- AlB2-type ScB2, shear strain of +1.5% between the [11-20] and [1-100] directions: r2SCAN meta-GGA λ_ep 0.320, 300 K electron mean free path 13.44 nm
- cubic ordered Ta0.5Nb0.5 in No. 221: r2SCAN meta-GGA λ_ep 1.225, 300 K electron mean free path 2.850 nm; vs measured: TaNb (alloy, Im-3m): electron–phonon coupling constant 0.708 (by McMillan's formula)
- TaAgCuAl in P4mm: r2SCAN meta-GGA (remark: doubtful) λ_ep 0.195
- WC-type NbN, biaxial ε_∥ = -2%, (11-20) plane: DFT (PBEsol) (remark: doubtful) λ_ep 0.115, 300 K electron mean free path 22.97 nm; vs measured: unstrained NbN (phase not stated): electron–phonon coupling constant 0.95 (femtosecond pump-probe reflectivity)